DFT results

tetragonal Cu4O3 in I41/amd by DFT (r2SCAN) → density 6.06 g/cm³, energy above competing phases 5 meV/atom, cohesive energy 4.09 eV/atom; vs expt.: density 6.04 g/cm³ (paramelaconite, tetragonal)
orthorhombic BeCN2 in Cmc21 by hybrid DFT (HSE06) (remark: without LO-TO splitting) → top optical phonon 1525 cm-1
TlCrCl3 in Cc by a study of an altermagnet's splitting in HSE06 (with r²SCAN+U+rVV10's k-mesh correction) (remark: from a coarse k-mesh) → mean altermagnetic splitting in HSE06 0.087 eV
cubic KAuF4 in Pm-3m by DFT (r2SCAN) → density 3.69 g/cm³, cohesive energy 3.21 eV/atom; vs expt.: KAuF4 (KBrF4 type, I4/mcm): density 5.07 g/cm³ (powder, X-ray density)
HP3-SiS2, (001)-plane biaxial strain: -4.5%, cell clamped out of plane by DFT-PBEsol → mean in-plane stress, positive in tension -2.917 GPa
tetragonal EuRh2H4 in I41/a by DFT (r2SCAN) → bulk modulus 99 GPa
Y4Ir3 in I-43d by DFT-PBE → net moment 0.00 μB/atom
Au3Ni overlayer on Os(0001) (+0.5% strain, 400 °C) by RPBE → d-band centre -3.78 eV, lowest exchange energy with the second layer 1.60 eV, CO adsorption energy -0.934 eV
hexagonal RbNdBeO3 in P63/mmc, compare: mixture by RPBE (remark: 4f levels left out) → volume in RPBE 16.59 Å³ per atom, formation energy in RPBE -2.379 eV per atom
orthorhombic CaFe3O5 in Cmcm by DFT (r2SCAN) → density 5.06 g/cm³, energy above competing phases 21 meV/atom, cohesive energy 5.35 eV/atom, states at Fermi level 0.23 per eV per atom
tetragonal CoAl12 in I4/mmm by DFT (r2SCAN) → density 3.21 g/cm³, energy above competing phases 47 meV/atom, cohesive energy 3.75 eV/atom, states at Fermi level 0.34 per eV per atom
CaSiN2 in I-42d by a calculation of Ce³⁺'s light (PBEsol ΔSCF and a learned potential's force constants) → width of each of Ce³⁺'s two emission bands at 300 K 173 meV